Computed values

r²SCAN+U gives MnOF (Imma, #74) (at a temperature of 600 K) a κ_L,a of 8.5 W/m-K, a phonon thermal conductivity along b of 2.3 W/m-K and a κ_L,c of 3.6 W/m-K.
DFT (r2SCAN) gives BiPdSbO6 (P-31c, #163) (at a temperature of 600 K) a lattice thermal conductivity κ_L of 3.6 W/m-K, a phonon thermal conductivity of the isotopically pure crystal of 3.6 W/m-K, a lattice thermal conductivity of a polycrystal with 100 nm grains of 3.0 W/m-K, a lattice thermal diffusivity of 1.2 mm²/s, an isochoric volumetric heat capacity of 2.91 MJ/(m³ K) and a heat-capacity-weighted anharmonic linewidth-to-frequency ratio in percent of 2.3.
DFT (r2SCAN) gives CdGa4As4Se (R3m, #160) (at a temperature of 300 K) a lattice thermal conductivity κ_L of 12 W/m-K, a phonon thermal conductivity of the isotopically pure crystal of 12 W/m-K, a lattice thermal conductivity of a polycrystal with 100 nm grains of 6.4 W/m-K, a lattice thermal diffusivity of 7.1 mm²/s, an isochoric volumetric heat capacity of 1.63 MJ/(m³ K) and a heat-capacity-weighted anharmonic linewidth-to-frequency ratio in percent of 0.86.
DFT (r2SCAN) gives Mg3BeAl8O16 (P63mc) (at 300 K) a lattice thermal conductivity κ_L of 23 W/m-K, a phonon thermal conductivity of the isotopically pure crystal of 24 W/m-K, a lattice thermal conductivity of a polycrystal with 100 nm grains of 12 W/m-K, a lattice thermal diffusivity of 7.9 mm²/s, an isochoric volumetric heat capacity of 2.92 MJ/(m³ K) and a heat-capacity-weighted anharmonic linewidth-to-frequency ratio in percent of 0.68.
DFT (r2SCAN) gives strontium ruthenium oxide (Sr3RuO6) (R-3, #148) (at a temperature of 600 K) a lattice thermal conductivity κ_L of 2.5 W/m-K, a phonon thermal conductivity of the isotopically pure crystal of 2.5 W/m-K, a lattice thermal conductivity of a polycrystal with 100 nm grains of 2.0 W/m-K, a lattice thermal diffusivity of 1.0 mm²/s, an isochoric volumetric heat capacity of 2.49 MJ/(m³ K) and a heat-capacity-weighted anharmonic linewidth-to-frequency ratio in percent of 5.4.
DFT (r2SCAN) gives Mg2MnN2 (C2/m) (at 300 K) a κ_L,a of 14 W/m-K, a phonon thermal conductivity along b of 14 W/m-K and a κ_L,c of 11 W/m-K.
DFT (r2SCAN) gives lanthanum zinc arsenide (LaZn3As3) (Pnma, #62) (at a temperature of 300 K) a lattice thermal conductivity κ_L of 1.8 W/m-K, a phonon thermal conductivity of the isotopically pure crystal of 1.9 W/m-K, a lattice thermal conductivity of a polycrystal with 100 nm grains of 1.3 W/m-K, a lattice thermal diffusivity of 0.99 mm²/s, an isochoric volumetric heat capacity of 1.86 MJ/(m³ K) and a heat-capacity-weighted anharmonic linewidth-to-frequency ratio in percent of 2.7.
DFT (r2SCAN) predicts that lithium scandium palladium germanide (LiScPdGe) (F-43m, #216) (at a temperature of 300 K) has a lattice thermal conductivity κ_L of 7.0 W/m-K, a phonon thermal conductivity of the isotopically pure crystal of 7.3 W/m-K, a lattice thermal conductivity of a polycrystal with 100 nm grains of 4.9 W/m-K, a lattice thermal diffusivity of 2.9 mm²/s, an isochoric volumetric heat capacity of 2.44 MJ/(m³ K) and a heat-capacity-weighted anharmonic linewidth-to-frequency ratio in percent of 1.0.
DFT (r2SCAN) predicts that samarium nickel aluminum sulfide (Sm3NiAlS7) (P63, #173) (at a temperature of 300 K) has a κ_L,a of 1.4 W/m-K, a phonon thermal conductivity along b of 1.4 W/m-K and a κ_L,c of 2.5 W/m-K.
r²SCAN+U+rVV10 gives CrI3 (C2/m) (at 300 K) a κ_L,a of 3.2 W/m-K, a phonon thermal conductivity along b of 3.1 W/m-K and a κ_L,c of 0.97 W/m-K.
r²SCAN+U predicts that La2Ni2O5 (P42/m) (at 300 K) has a κ_L,a of 8.6 W/m-K, a phonon thermal conductivity along b of 8.6 W/m-K and a κ_L,c of 13 W/m-K.
r²SCAN+rVV10 gives barium aluminum sulfide (BaAl2S4) (P4/nbm, #125) (at a temperature of 600 K) a lattice thermal conductivity κ_L of 2.8 W/m-K, a phonon thermal conductivity of the isotopically pure crystal of 2.8 W/m-K, a lattice thermal conductivity of a polycrystal with 100 nm grains of 2.3 W/m-K, a lattice thermal diffusivity of 1.8 mm²/s, an isochoric volumetric heat capacity of 1.58 MJ/(m³ K) and a heat-capacity-weighted anharmonic linewidth-to-frequency ratio in percent of 3.2.
DFT (r2SCAN) gives Rh2O3(II) (at a temperature of 600 K) a lattice thermal conductivity κ_L of 20 W/m-K, a phonon thermal conductivity of the isotopically pure crystal of 20 W/m-K, a lattice thermal conductivity of a polycrystal with 100 nm grains of 13 W/m-K, a lattice thermal diffusivity of 5.3 mm²/s, an isochoric volumetric heat capacity of 3.72 MJ/(m³ K) and a heat-capacity-weighted anharmonic linewidth-to-frequency ratio in percent of 0.89.
r²SCAN+U gives magnesium indium vanadium oxide (MgInVO4) (P4122, #91) (at a temperature of 600 K) a lattice thermal conductivity κ_L of 8.0 W/m-K, a phonon thermal conductivity of the isotopically pure crystal of 8.0 W/m-K, a lattice thermal conductivity of a polycrystal with 100 nm grains of 5.2 W/m-K, a lattice thermal diffusivity of 2.4 mm²/s, an isochoric volumetric heat capacity of 3.33 MJ/(m³ K) and a heat-capacity-weighted anharmonic linewidth-to-frequency ratio in percent of 2.8.
r²SCAN+U predicts that barium nickel tin oxide (BaNi2Sn2O7) (I4/mmm, #139) (at a temperature of 600 K) has a lattice thermal conductivity κ_L of 3.2 W/m-K, a phonon thermal conductivity of the isotopically pure crystal of 3.2 W/m-K, a lattice thermal conductivity of a polycrystal with 100 nm grains of 2.7 W/m-K, a lattice thermal diffusivity of 0.99 mm²/s, an isochoric volumetric heat capacity of 3.19 MJ/(m³ K) and a heat-capacity-weighted anharmonic linewidth-to-frequency ratio in percent of 5.1.
DFT (r2SCAN) gives barium calcium oxide (BaCaO2) (Pnma, #62) (at a temperature of 600 K) a lattice thermal conductivity κ_L of 2.0 W/m-K, a phonon thermal conductivity of the isotopically pure crystal of 2.0 W/m-K, a lattice thermal conductivity of a polycrystal with 100 nm grains of 1.7 W/m-K, a lattice thermal diffusivity of 0.87 mm²/s, an isochoric volumetric heat capacity of 2.28 MJ/(m³ K) and a heat-capacity-weighted anharmonic linewidth-to-frequency ratio in percent of 6.5.
r²SCAN+rVV10 predicts that Ba3Se4I2 (C2/c, #15) (at a temperature of 300 K) has a lattice thermal conductivity κ_L of 0.68 W/m-K, a phonon thermal conductivity of the isotopically pure crystal of 0.68 W/m-K, a lattice thermal conductivity of a polycrystal with 100 nm grains of 0.56 W/m-K, a lattice thermal diffusivity of 0.60 mm²/s, an isochoric volumetric heat capacity of 1.13 MJ/(m³ K) and a heat-capacity-weighted anharmonic linewidth-to-frequency ratio in percent of 3.8.
r²SCAN+U predicts that AgCr(PO4)2 (P-1, #2) (at a temperature of 600 K) has a κ_L,a of 2.6 W/m-K, a phonon thermal conductivity along b of 3.5 W/m-K and a κ_L,c of 2.4 W/m-K.
DFT (r2SCAN) gives rhombohedral Ca3SiO5 (R3m, #160) (at a temperature of 600 K) a lattice thermal conductivity κ_L of 1.7 W/m-K, a phonon thermal conductivity of the isotopically pure crystal of 1.7 W/m-K, a lattice thermal conductivity of a polycrystal with 100 nm grains of 1.7 W/m-K, a lattice thermal diffusivity of 0.62 mm²/s, an isochoric volumetric heat capacity of 2.78 MJ/(m³ K) and a heat-capacity-weighted anharmonic linewidth-to-frequency ratio in percent of 6.1.
DFT (r2SCAN) predicts that Lu2GeO5 (C2/c) (at 600 K) has a κ_L,a of 1.7 W/m-K, a phonon thermal conductivity along b of 1.6 W/m-K and a κ_L,c of 1.5 W/m-K.
r²SCAN+rVV10 predicts that MnPS3 (C2/m) (at 300 K) has a κ_L,a of 6.9 W/m-K, a phonon thermal conductivity along b of 6.1 W/m-K and a κ_L,c of 2.5 W/m-K. Experiment gives MnPS3 (C2/m) a thermal conductivity of 6.3 W/(m K) (single crystal, in the basal plane, 300 K, time-resolved magneto-optical Kerr effect) and a thermal conductivity of 1.1 W/(m K) (single crystal, along c, 300 K, time-resolved magneto-optical Kerr effect).
DFT (r2SCAN) predicts that Mg8B5N10I (Imma, #74) (at a temperature of 600 K) has a κ_L,a of 4.9 W/m-K, a phonon thermal conductivity along b of 3.7 W/m-K and a κ_L,c of 4.0 W/m-K.
r²SCAN+U predicts that Sr4FeRuO8 (Cmmm) (at 300 K) has a lattice thermal conductivity κ_L of 4.1 W/m-K, a phonon thermal conductivity of the isotopically pure crystal of 4.1 W/m-K, a lattice thermal conductivity of a polycrystal with 100 nm grains of 3.0 W/m-K, a lattice thermal diffusivity of 1.6 mm²/s, an isochoric volumetric heat capacity of 2.50 MJ/(m³ K) and a heat-capacity-weighted anharmonic linewidth-to-frequency ratio in percent of 3.4.
DFT (r2SCAN) gives α-BiTaO4 (at a temperature of 600 K) a lattice thermal conductivity κ_L of 2.1 W/m-K, a phonon thermal conductivity of the isotopically pure crystal of 2.1 W/m-K, a lattice thermal conductivity of a polycrystal with 100 nm grains of 1.9 W/m-K, a lattice thermal diffusivity of 0.75 mm²/s, an isochoric volumetric heat capacity of 2.78 MJ/(m³ K) and a heat-capacity-weighted anharmonic linewidth-to-frequency ratio in percent of 6.3.